Laboratory data

Researchers measured UHg2 (P6/mmm, 3 atoms per cell, diffraction) and found that its cell volume V is 69 Å³, or 23.00 Å³ per atom.

When UGa3 (Cu3Au type, Pm-3m, 4 atoms per cell) is measured, the cell volume V is 76.66 Å³, or 19.16 Å³ per atom.